Computed values

We ran r2SCAN on FeOCl-type titanium nitride iodide and found that its volume is 21.7 Å³/atom. Experiment gives it a volume of 20.68 Å³/atom (diffraction). We ran PET-MAD-S 1.6 (machine-learned potential) on rhombohedral TaSiC2 in R-3m, no. 166 and found that its volume is 9.8 Å³/atom. When tetragonal manganese sulfate in I4_1/amd, no. 141 is calculated with PBE, the volume is 11.7 Å³/atom. Experimentally, MnSO4 (Cmcm) has a volume of 12.09 Å³/atom (diffraction). When tetragonal TlNi2S2 in I4/mmm, no. 139 is calculated with PBE, the volume is 18.7 Å³/atom. When TlNi2S2 (I4/mmm) is measured, the volume is 18.36 Å³/atom (diffraction). When Al2PAs in P3m1 (+2.4% biaxial strain in the (11-20) plane) is calculated with PET-OMat-S+D3(BJ) (machine-learned potential), the volume is 22.2 Å³/atom. We ran PBE on monoclinic Mn2FeCoSb4 in P2/m, no. 10 and found that its volume is 18.5 Å³/atom. When Zr3TiS8 in Amm2 (at 3 GPa) is calculated with optB88-vdW, the volume is 19.7 Å³/atom. We ran MACE-MPA-0+D3(BJ) (machine-learned potential) on orthorhombic silicon disulfide (+1.2% uniaxial strain along [100]) and found that its volume is 24.3 Å³/atom. In the lab, unstrained SiS2 (Ibam) shows a volume of 24.96 Å³/atom (diffraction). When hexagonal Zr3Ti2Si3B in P6_3/mcm, no. 193 is calculated with r2SCAN, the volume is 16.1 Å³/atom. We ran PBE on orthorhombic ZnGa2GeN4 in Pmn2_1, no. 31 and found that its volume is 11.7 Å³/atom. We ran r2SCAN on Cs2AuClF8 in Immm and found that its volume is 19.0 Å³/atom. We ran r2SCAN on tetragonal CeFeCoP2 in I-4m2, no. 119 and found that its volume is 14.7 Å³/atom. We ran r2SCAN on hexagonal CsKHg2F6 in P6_3/mmc, no. 194 and found that its volume is 19.8 Å³/atom. When hexagonal TiMoAlC in P6_3mc, no. 186 is calculated with MACE-MPA-0 (machine-learned potential), the volume is 13.4 Å³/atom. When epsilon-Cu3Sn in Pmmn is calculated with r2SCAN, the volume is 14.0 Å³/atom. In experiments on it, the volume is 14.05 Å³/atom (diffraction). When orthorhombic boron oxyfluoride in Pnma, no. 62 is calculated with r2SCAN+rVV10, the volume is 10.3 Å³/atom. We ran r2SCAN+U on trilayer Ruddlesden–Popper Pr4Ni3O10 in I4/mmm, no. 139 and found that its volume is 11.9 Å³/atom. We ran r2SCAN on tetragonal LiSrHF2 in P4/mmm, no. 123 and found that its volume is 11.1 Å³/atom. We ran PBEsol on cubic cesium strontium chloride in Pm-3m, no. 221 and found that its volume is 35.4 Å³/atom. When tetragonal BiTaO2F4 in I-4m2, no. 119 is calculated with r2SCAN, the volume is 13.7 Å³/atom. We ran r2SCAN+rVV10 on rhombohedral Bi2GaTe3Cl3 in R-3, no. 148 and found that its volume is 30.4 Å³/atom. When orthorhombic tin selenide in Pnma, no. 62 is calculated with vdW-DF-cx, the volume is 26.0 Å³/atom. When SnSe (Fm-3m) is measured, the volume is 27.27 Å³/atom (diffraction). We ran r2SCAN on tetragonal ReO(PO4) in P4/n, no. 85 (no spin) and found that its volume is 11.1 Å³/atom. We ran r2SCAN+rVV10 on SrCdBiSb in I4/mmm and found that its volume is 30.3 Å³/atom. When tetragonal GePoO4 in I4_1/amd, no. 141 is calculated with r2SCAN, the volume is 13.3 Å³/atom. When Li8Bi2O7 in Cm is calculated with PBEsol, the volume is 11.9 Å³/atom. We ran PBE on Mg2Si in Pnma and found that its volume is 19.8 Å³/atom. Experiment gives Mg2Si (Fm-3m) a volume of 21.34 Å³/atom (diffraction). When orthorhombic Cs3AuPbGe3 in Pmm2, no. 25 is calculated with r2SCAN+rVV10, the volume is 37.2 Å³/atom. When trigonal EuMgMo2N4 in P-3m1, no. 164 is calculated with r2SCAN, the volume is 10.8 Å³/atom. When hexagonal KSnAs in P6_3mc, no. 186 is calculated with PBEsol, the volume is 31.0 Å³/atom. Experiment gives it a volume of 31.21 Å³/atom (diffraction). We ran r2SCAN+rVV10 on trigonal SrZn2P2 in P-3m1, no. 164 and found that its volume is 20.2 Å³/atom. We ran PET-OMAD-S (machine-learned potential) on rhombohedral CsBiSe2 in R-3m, no. 166 and found that its volume is 33.0 Å³/atom.